compound & space group & system & functional & remark & result \\
\hline
SnMn2S6 & P-3m1 & - & HSE06 & - & net moment 0.67 μB/atom \\
Ba2MnS3 & Pnma & neutral Ba monovacancy (V_Ba) (10-fold site), 48-atom supercell, elemental reference states & r2SCAN+rVV10 & not the ground state; doubtful: it includes the strain energy of another functional's geometry & defect formation energy 6.65 eV \\
tetragonal tin monoxide & - & In–N defect pair (In_Sn–N_O) & HSE06 & - & binding energy (positive if they attract) (In_Sn(-1) + N_O(-1) + 2 h⁺ → In_Sn–N_O(0)) 0.28 eV; binding energy (positive if they attract) (In_Sn(-1) + N_O(-1) + h⁺ → In_Sn–N_O(-1)) 0.04 eV; binding energy (positive if they attract) (In_Sn(-1) + N_O(-1) → In_Sn–N_O(-2)) -0.40 eV \\
MoCr2MnAl2 & P4mm & - & r²SCAN & - & volume 14.0 Å³/atom \\
SrPtS3 & Pnma & - & HSE06 & - & computed band gap 1.34 eV \\
NaLaSiO4 & Pnma & - & an estimate of Ce³⁺'s light (PBEsol ΔSCF and a learned potential's force constants, scaled to measurement) & - & estimated energy of Ce³⁺'s 5d-4f emission 3.15 eV \\
C2H10As2N2O4 & C2/c & - & r2SCAN+rVV10 & - & energy above hull 93 meV/atom; cohesive energy 3.93 eV/atom; density 2.38 g/cm³ \\
LaScPt2Ga2 & P-3m1 & - & r²SCAN & - & quadrupole coupling size (Sc) 6.24 MHz; highest NQR line (Sc) 1.34 MHz; field gradient Vzz (Ga) 12.8 ×10²¹ V/m²; field gradient's asymmetry (Ga) 0.00; quadrupole coupling size (Ga) 52.8 MHz; highest NQR line (Ga) 26.4 MHz \\